Task: estimate the r2SCAN+rVV10 result for Pb1 Si1 Te3 [C2/m].
Answer: calculated smallest direct gap 1.42 eV and calculated SOC-corrected band gap 1.00 eV

Q: What does HSE06 give for Ag1 C2 O6 Sc1 [C2/c]?
A: The calculated smallest direct gap is 4.94 eV and the calculated SOC-corrected band gap is 4.91 eV.

Q: What does GW (G₀W₀@r2SCAN) give for O6 Sr2 W1 Zn1 [P2_1/c]?
A: The calculated smallest direct gap is 5.18 eV, the Z_VBM is 0.77, the quasiparticle renormalization factor Z at the CBM is 0.80, the calculated SOC-corrected band gap is 4.97 eV and the calculated minimum vertical band gap in the presence of SOC is 5.00 eV.

Task: estimate the HSE06 result for KRhBeH6 [P312].
Answer: calculated smallest direct gap 3.92 eV and calculated SOC-corrected band gap 2.65 eV

Q: What does r2SCAN+rVV10 give for Al1 Li2 Te4 Tl1 [I-4]?
A: The calculated smallest direct gap is 1.56 eV and the calculated SOC-corrected band gap is 1.01 eV.

Q: What does evGW0 give for Ba2BiInS5 [Cmc21] (on the r2SCAN+rVV10 structure)?
A: The calculated smallest direct gap is 3.18 eV.

Q: What does HSE06 give for Zn3FeSe4 [Pmm2]?
A: The calculated smallest direct gap is 2.70 eV.

Q: What does HSE06 give for Cd2Sn2AsP3 [C2]?
A: The calculated smallest direct gap is 0.97 eV, the calculated SOC-corrected band gap is 0.94 eV and the calculated minimum vertical band gap in the presence of SOC is 0.94 eV.

Q: What does HSE06 give for dehydroxylated pyrophyllite (Al2Si4O11) [P-1]?
A: The calculated smallest direct gap is 6.13 eV.

Task: estimate the HSE06 result for Cs2 Ge1 I6 Sn1 [Fm-3m].
Answer: calculated smallest direct gap 0.60 eV, calculated SOC-corrected band gap 0.26 eV and calculated minimum vertical band gap in the presence of SOC 0.26 eV
In experiments on Cs2 Ge1 I6 Sn1 (alloy, R3m), the band gap is 1.5 eV (film, optical absorption).

Q: What does HSE06 give for O7 Se1 Te2 [Pmn2_1]?
A: The calculated smallest direct gap is 4.62 eV and the calculated SOC-corrected band gap is 4.42 eV.

Q: What does HSE06 give for Cs1 O6 Pa1 W1 [Imma]?
A: The calculated smallest direct gap is 3.41 eV, the calculated SOC-corrected band gap is 3.16 eV and the calculated minimum vertical band gap in the presence of SOC is 3.16 eV.

Task: estimate the HSE06 result for Cs1 Ge1 O1 Rb1 S1 Se1 [C2/m].
Answer: calculated smallest direct gap 3.75 eV and calculated SOC-corrected band gap 3.61 eV

Q: What does r2SCAN give for As1 Ca2 N3 [Cmce]?
A: The calculated smallest direct gap is 3.19 eV.

Task: estimate the HSE06 result for O3 Sn2 [C2/m].
Answer: calculated smallest direct gap 2.62 eV, calculated SOC-corrected band gap 2.01 eV and calculated minimum vertical band gap in the presence of SOC 2.61 eV

Task: estimate the HSE06 result for C32H32N2O4Zn [C2].
Answer: calculated smallest direct gap 2.97 eV and calculated SOC-corrected band gap 2.92 eV

Q: What does HSE06 give for O7 Sr2 Ta2 [C2/m]?
A: The calculated smallest direct gap is 6.35 eV, the calculated SOC-corrected band gap is 6.13 eV and the calculated minimum vertical band gap in the presence of SOC is 6.31 eV.
When O7 Sr2 Ta2 (Cmcm) is measured, the band gap is 4.5 eV and the band gap is 4.6 eV (powder).

Task: estimate the HSEsol result for Ba2GdNbO6 [I4/m].
Answer: calculated smallest direct gap 4.61 eV

Q: What does r2SCAN+rVV10 give for Br1 Ca2 Cl3 [C2/m]?
A: The calculated smallest direct gap is 5.58 eV.

Task: estimate the HSE06 result for F8 Na3 Pa1 [I4/mmm].
Answer: calculated smallest direct gap 6.66 eV, calculated SOC-corrected band gap 6.47 eV and calculated minimum vertical band gap in the presence of SOC 6.49 eV

Task: estimate the r2SCAN result for KZrVO5 [C2/c].
Answer: calculated smallest direct gap 2.81 eV

Task: estimate the HSE06 result for Ac3 N6 P2 Y1 [P-3m1].
Answer: calculated smallest direct gap 2.26 eV, calculated SOC-corrected band gap 2.01 eV and calculated minimum vertical band gap in the presence of SOC 2.26 eV

Task: estimate the HSE06 result for Co1 O8 P2 V1 [P2_1/m].
Answer: calculated smallest direct gap 2.36 eV

Q: What does r2SCAN+U give for F4 Ni1 Pd1 [P4/mmm]?
A: The calculated smallest direct gap is 0.96 eV.